First-principles data

compound & space group & case & experimental value & method & remark & result \\
\hline
NbGdNaKO5 & #129 & - & - & r2SCAN & - & V/N 14.6 Å^3/atom \\
face-centered cubic Rn & - & - & - & HSE06+D3 & - & m_e* 0.37 m₀ \\
In4S2Te3Se & #1 & -1% isotropic strain within the (010) plane & - & GLLB-SC & - & calculated bandgap energy 1.94 eV \\
Cr11NiS16 & #2 & - & - & r2SCAN & - & mean Bader atomic volume of nickel 10.6 Å^3; mean Bader atomic volume of chromium 9.8 Å^3; mean Bader atomic volume of sulfur 22.0 Å^3 \\
Cd4NaP3 & #166 & - & - & r2SCAN shifted to the HSE06 gap & - & zero-frequency electronic refractive index 3.34; high-frequency dielectric constant 11.1; n(589 nm) 4.21; static electronic birefringence 0.253; birefringence at a wavelength of 589 nm 0.029; photon energy at which the direct absorption coefficient reaches 1 μm⁻¹ 0.74 eV \\
Cr2Zr2CN3 & #44 & ferromagnetic & - & TM & - & net magnetization 0.16 μ_B/atom \\
Ni5Si3 & #193 & - & Ni5Si3 (phase not stated): Young's modulus = 176.58 GPa & r2SCAN & - & modulus of elasticity in shear 66 GPa; Young's modulus of elasticity 176 GPa \\
GaLa2SbO7 & #74 & absolute temperature 300 K & - & r2SCAN & - & median free path ℓ of the phonons that carry heat 21 nm; κ-weighted median phonon speed 3.1 km/s; median τ of heat-carrying phonons 5.6 ps \\
BiAg3O3 & #80 & point defect V_Ag, Wyckoff position 8b at (0.03, 0.59, 0.12) & - & r2SCAN with HSE06 band edges & further charges may be stable & (0/-) CTL above the VBM 0.25 eV; (0/-) CTL below the CBM 2.37 eV \\
GaPSe4 & P-42c & - & - & r2SCAN+rVV10 & - & E_above_hull 13 meV/atom; cohesive energy (E_coh) 3.23 eV per atom; crystallographic density D_x 4.19 g/cc \\
cubic Xe(110) with a tetragonal CuGaS2(110) overlayer & - & - & - & r2SCAN+rVV10 with HSE06 band edges & - & valence band offset of CuGaS2 with respect to Xe 2.09 eV; conduction band offset of CuGaS2 with respect to Xe -2.69 eV \\
Si2CN4 & #41 & n-type carriers & - & r2SCAN+SOC & - & maximum PF/τ at 300 K 9.5 ×10¹⁰ W/(m K² s); maximum PF/τ at 600 K 30 ×10¹⁰ W/(m K² s); maximum PF/τ at 900 K 50 ×10¹⁰ W/(m K² s) \\
ZnLa3SrLiSb2O12 & #4 & (011) face & - & r2SCAN & - & γ_surf 1.04 J m-2 \\
C7Si & #160 & - & - & r2SCAN & - & calculated bandgap energy 1.46 eV \\
Ca3Rh & P63/m & - & - & r2SCAN & - & worst-axis resistivity scaling figure of merit ρ_0 × λ 38.3 ×10⁻¹⁶ Ω m² \\
CuCoHf4P2 & #6 & - & - & r2SCAN & - & 5d-projected local density of states at the Fermi level per eV per hafnium atom 0.63; 3d-projected local density of states at the Fermi level per eV per cobalt atom 0.63; 3d-projected local density of states at the Fermi level per eV per copper atom 0.12; 3p-projected local density of states at the Fermi level per eV per phosphorus atom 0.079 \\
6R-PbI2 & R-3m & - & - & r2SCAN+rVV10 shifted to the HSE06 gap & - & photon energy at which the direct absorption coefficient reaches 1 μm⁻¹ 3.26 eV; calculated onset–gap separation (E_onset − E_gap) 0.31 eV; photon energy at which the direct absorption coefficient reaches 10 μm⁻¹ 3.77 eV; α_dir(589 nm) 0.00 per μm; η_max of an ideal 0.5 μm thick solar cell (direct transitions only) 3.0 % \\
Pt(111) in contact with anti-CdI2-type Ta2C(01−11) & - & - & - & r2SCAN+rVV10 & this method failed its lab check & work of interfacial separation per unit area 4.80 J m-2; interfacial work of adhesion (bounded above by 2γ of the metal) 4.20 J m-2; θ_c 0 deg \\
TaTi3N4 & #166 & - & - & r2SCAN & - & E_f -1.71 eV per atom \\
GaIn3N4 & #8 & point defect V_N, Wyckoff position 2a (0.43, 0, 0.1) & - & DD-RSH-CAM & further charges may be stable & (+/0) CTL above the VBM 0.98 eV; (+/0) CTL below the CBM 0.00 eV \\
NiB & Cmcm & - & - & HISS & - & average DOS within approximately ±0.2 eV of the Fermi level 0.175 states/eV per atom; average Fermi velocity 7.403 10⁵ m/s \\
PdK2O2 & #71 & - & - & r2SCAN shifted to the HSE06 gap & - & photon energy at which the direct absorption coefficient reaches 1 μm⁻¹ 3.99 eV; calculated onset–gap separation (E_onset − E_gap) 0.68 eV; photon energy at which the direct absorption coefficient reaches 10 μm⁻¹ 4.06 eV; α_dir(589 nm) 0.00 per μm; η_max of an ideal 0.5 μm thick solar cell (direct transitions only) 0.1 % \\
GaIr2Zr & #139 & with the lattice vectors of TiIr2Ga & - & HSE06 & without LO-TO splitting & ω_max(Γ) 282 cm-1 \\
Cu3V2O11 & #12 & (100) face, outermost layer O, subsurface 2 O and O, from the bulk band edges & - & r2SCAN & - & surface electron affinity χ 7.51 eV \\
Pt2PdMg3 & #123 & - & - & r2SCAN & - & density of states at the Fermi energy 0.20 per eV per atom \\
RhNi4Ca2Ge3 & #115 & - & - & r2SCAN & - & EFG tensor eigenvalue V_zz for Ca -0.68 ×10²¹ V/m²; electric field gradient asymmetry η at the calcium nucleus 0.27; Ca quadrupolar coupling constant C_Q (absolute value) 0.668 MHz; frequency of the uppermost Ca NQR line 0.142 MHz; EFG tensor eigenvalue V_zz for Rh -0.40 ×10²¹ V/m²; electric field gradient asymmetry η at the rhodium nucleus 0.00 \\
2H-MoTe2 & - & - & - & r2SCAN+SOC & The undoped crystal's own electrons and holes change the coefficient by 10 μV/K or more up to 10¹⁹ per cm³ at 900 K, and the second set's often at heavier doping and lower temperature too. Those values, of which some even have their sign reversed, hang on the gap, and on giving electrons and holes the same relaxation time. r2SCAN usually makes a gap too narrow. HSE06 gives these bands a gap of 1.15 eV & intrinsic electrical conductivity in the a direction divided by the relaxation time at 600 K 0.0032 ×10¹⁸ per Ω m s; intrinsic electrical conductivity in the a direction divided by the relaxation time at 900 K 0.10 ×10¹⁸ per Ω m s; undoped conductivity σ along lattice vector c divided by scattering time τ at 600 K 0.0024 ×10¹⁸ per Ω m s; undoped conductivity σ along lattice vector c divided by scattering time τ at 900 K 0.068 ×10¹⁸ per Ω m s \\
Be17Ca12O29 & #216 & - & volume = 11.89 Å³/atom (diffraction) & r2SCAN & - & V/N 11.8 Å^3/atom \\
AmI2 & #14 & - & - & r2SCAN+rVV10 & - & mean Am on-site force constant 60 N/m; mean I on-site force constant 49 N/m \\
Ac2NF & R-3m & - & - & r2SCAN & - & net magnetization 0.00 μ_B/atom \\
InHgPTe & #160 & with the lattice vectors of HgInPSe & - & GW (G₀W₀@r2SCAN) & - & calculated minimum direct band gap 0.508 eV \\
melt-quenched amorphous Ge19Si22As7Se52 & - & - & - & r2SCAN+rVV10 & a learned potential made the glass & ε_∞ 7.26; relative permittivity ε_r (static) 11.0 \\